DFT results

* Co1 Mg3 Sc3 in Fd-3m: r2SCAN meta-GGA V/N 22 Å³ per atom
* Sc2CrNi9 in P4/mmm: BEEF-vdW V/N 12 Å³ per atom
* La2Co3Ir3Rh4 in Imm2: DFT (PBEsol) V/N 16 Å³ per atom
* Cs2RuF2Br4 in I4/mmm: r2SCAN meta-GGA V/N 33 Å³ per atom
* Ag2 Cd1 O4 Pb1 in I-42m: DFT (PBEsol) V/N 17 Å³ per atom
* Ir1 O6 Ru1 Sn1 in P42nm: r2SCAN meta-GGA V/N 11 Å³ per atom
* UFe4C4 in I4/m: DFT (PBEsol) V/N 10 Å³ per atom
* As1 In2 Se6 V1 in P21/m: r2SCAN+rVV10 V/N 24 Å³ per atom
* B7 N4 P3 in I-4m2, uniaxially strained by +2% along [100]: DFT (PBEsol) V/N 8 Å³ per atom
* Al1 Cu1 Y1 in C2/m: DFT (PBEsol) V/N 19 Å³ per atom
* Cl8 Ge2 Pu1 Rb1 in P-1: r2SCAN+rVV10 V/N 30 Å³ per atom
* Sr2RhAg in P21/m: r2SCAN meta-GGA V/N 28 Å³ per atom
* Ag3 Cu2 in C2/m: vdW-DF-cx V/N 15 Å³ per atom
* Au2 Mo1 Ta3 in Amm2: DFT (PBEsol) V/N 17 Å³ per atom
* B1 Fe1 in Cmcm: r2SCAN meta-GGA V/N 8 Å³ per atom; vs lab value: B1 Fe1 (Pnma): volume = 8.23 Å³/atom (300 K, diffraction)
* Bi1 Li1 Sr1 in P63/mmc: DFT-LDA V/N 27 Å³ per atom
* CaLaAgSe3 in P21/m: DFT-LDA V/N 25 Å³ per atom
* Ba3SrZn2As2Sb2 in Pm: HSE06 hybrid DFT V/N 35 Å³ per atom
* Ge0.633Sn0.367 in Fd-3m, random alloy: r2SCAN meta-GGA V/N 27 Å³ per atom
* Ag2 Cu2 O5 Se1 in P21/m: r2SCAN+rVV10 V/N 14 Å³ per atom
* In1 N4 Sc3 in P-43m: SCAN+rVV10 V/N 15 Å³ per atom
* TlBaSrYCu2O7 in Pm: r2SCAN+U V/N 14 Å³ per atom
* Ir2VTe6 in C2/m: r2SCAN meta-GGA V/N 25 Å³ per atom
* Ag2GaBSeS3 in P1: r2SCAN+D3(BJ) V/N 19 Å³ per atom
* Ag2PdS2 in Cmc21: DFT (PBEsol) V/N 18 Å³ per atom
* Sc32GaSb31 in Im-3m, no spin: r2SCAN meta-GGA V/N 24 Å³ per atom
* Cu1 Li5 O8 P2 in Pm: r2SCAN+U V/N 10 Å³ per atom
* Fe4 Ge3 Si3 in C222: r2SCAN meta-GGA V/N 13 Å³ per atom
* Co7 Ni2 in Immm, +2% isotropic strain within the (100) plane: DFT (PBEsol) V/N 11 Å³ per atom
* As2 S1 Se2 in C2/m, at a pressure of 1 GPa: rev-vdW-DF2 V/N 22 Å³ per atom
* HgZnTe2 in P-4m2, -3% biaxial strain in the (001) plane: r2SCAN meta-GGA V/N 31 Å³ per atom
* Fe1 Ho1 Si3 in Cmmm: r2SCAN meta-GGA V/N 17 Å³ per atom